Computed values

At the hybrid DFT (HSE06) level, hexagonal BiKRb2 in P6_3/mmc, hexagonal shows a calculated band gap of 0.41 eV.
At the PBEsol, from the optical spectrum level, monoclinic Co2In5Zr4 in P2/m, monoclinic (wavelength: 555, thickness: 200) shows a plasma energy of the free electrons of 3.13 eV.
According to DFT (r2SCAN), tetragonal Co4Ir3 in I4/mmm, tetragonal has a volume of 12.5 Å³ per atom.
According to hybrid DFT (HSE06), trigonal BeMgS6Zn4 in P3m1, trigonal (keeping the MgBeZn4Se6 lattice) has a calculated band gap of 3.00 eV.
According to DFT-PBEsol, monoclinic CdIrSr2 in Cm, monoclinic has a transverse speed of sound in a polycrystal of 1.165 km/s and an elastic Debye temperature of 120.2 K.
According to hybrid DFT (HSE06), triclinic GaPSSe3 in P1, triclinic has a calculated least direct gap of 2.90 eV and a calculated band gap with spin-orbit coupling of 2.39 eV.
At the hybrid DFT (HSE06) level, Ag vacancy in BaAg2S2 in P-3m1 shows a transition level above valence band (0/-1) of 0.04 eV and a transition level below conduction band (0/-1) of 1.92 eV.
According to r2SCAN+U, Cs2KTiF6 in Immm has a nearest neighbours (Ti–F) of 1.97 Å, a nearest neighbours (K–F) of 2.57 Å and a nearest neighbours (Cs–F) of 3.20 Å.
At the r2SCAN with spin–orbit coupling level, electron transport in cubic cobalt triantimonide in Im-3, cubic (remark: The undoped crystal's own electrons and holes change the coefficient by 10 μV/K or more up to 10¹⁹ per cm³ at 600 K and up to 10²⁰ at 900 K, and the second set's often at heavier doping and lower temperature too. Those values, of which some even have their sign reversed, hang on the gap, and on giving electrons and holes the same relaxation time. HSE06 gives these bands a gap of 0.65 eV) shows a Seebeck coefficient at 300 K (doping 1e+18 per cm³) of -593 μV/K, a Seebeck coefficient at 300 K (doping 1e+19 per cm³) of -405 μV/K, a Seebeck coefficient at 300 K (doping 1e+20 per cm³) of -257 μV/K and a Seebeck coefficient at 300 K (doping 1e+21 per cm³) of -122 μV/K.
According to DFT (r2SCAN), La2CuGa3 in Pmm2 has a resistivity times mean free path along worst axis of 25.8 ×10⁻¹⁶ Ω m².
According to HSE06+D3(BJ), trigonal silicon phosphide in P-3m1, trigonal (biaxial ε∥ = -0.5%, (0001) plane) has a calculated band gap of 1.05 eV. In experiments on unstrained SiP (Cmc21), the band gap is 1.71 eV.
At the DFT (r2SCAN) level, orthorhombic Mg3Ni2Tb2 in Cmmm, orthorhombic shows an elastic constant (C44) of 28.6 GPa, an elastic constant (C55) of 41.1 GPa and an elastic constant (C66) of 46.6 GPa.
At the r2SCAN+rVV10 level, triclinic C8H10O4 in P-1, triclinic shows an energy above hull of 245 meV/atom, a cohesive energy of 4.75 eV/atom and a density of 1.46 g/cm³.
According to DFT (r2SCAN), trigonal KSTl in P3m1, trigonal has a mean electronic relative permittivity of 5.081 and a long-wavelength refractive index (mean over directions) of 2.254.
At the r2SCAN with HSE06 band edges level, the VRh/Ge (110) metal-semiconductor junction (remark: this method failed its lab check) shows an electron barrier of 0.56 eV and a hole barrier of 0.09 eV.
At the DFT (r2SCAN) level, orthorhombic In8Sn3Sr3 in Immm, orthorhombic shows a unscreened plasma energy of free electrons of 3.67 eV, a least unscreened plasma energy over polarisations of 3.14 eV, a lowest plasmon of 11.23 eV, a plasmonic quality −ε1/ε2 at 633 nm of 0.32, a sunlight absorbed by an opaque piece of 31 % and a daylight through a 10 nm film of 16 %.
At the DFT (r2SCAN) level, monoclinic F3NaRbTl in P2_1/m, monoclinic shows a field gradient Vzz (Rb) of -3.10 ×10²¹ V/m², a field gradient's asymmetry (Rb) of 0.21, a quadrupole coupling size (Rb) of 10.0 MHz, a highest NQR line (Rb) of 5.04 MHz, a field gradient Vzz (Na) of 1.31 ×10²¹ V/m² and a field gradient's asymmetry (Na) of 0.97.
At the r2SCAN+U shifted to the HSE06 gap level, monoclinic Ca3Mo2O14Si4 in C2/c, monoclinic shows a refractive index at 589 nm (nearly perpendicular to the bc plane) of 1.84, a refractive index at 589 nm (along b) of 1.87 and a refractive index at 589 nm (at 10° from c) of 1.92.
At the DFT (r2SCAN) level, a tetragonal GdIn(101) slab in P4/mmm, tetragonal shows a surface energy of 0.94 J/m².
According to DFT (r2SCAN), the Vac_Ru (q = 0) defect in tetragonal Ru3V2Zn in P4/mmm, tetragonal (Ru-rich chemical potential, lattice site 1c, frac. coords. [0.5, 0.5, 0]) has a unrelaxed formation energy of 2.20 eV.
According to r2SCAN+D3(BJ), trigonal HfS8Sn3 in P3m1, trigonal has a formation energy of -0.91 eV per atom.
At the DFT-PBEsol level, monoclinic ordered SrSb2.5As0.5 in Cm, monoclinic shows a shear modulus (Hill average) of 16.07 GPa, a Young's modulus (Hill average) of 42.02 GPa, a highest zone-centre vibration of the computed cell of 194.0 cm⁻¹, an energy of mixing from SrSb3 and SrAs3 in the C2/m structure of 10.65 meV/atom, a Poisson's ratio (Hill average) of 0.307 and a longitudinal speed of sound in a polycrystal of 3.175 km/s.
At the r2SCAN+rVV10 level, Ge2Se3 in C2 shows a calculated least direct gap of 1.65 eV.
According to hybrid DFT (HSE06), rhombohedral AlB2BiO6 in R-3, rhombohedral has a calculated least direct gap of 5.83 eV.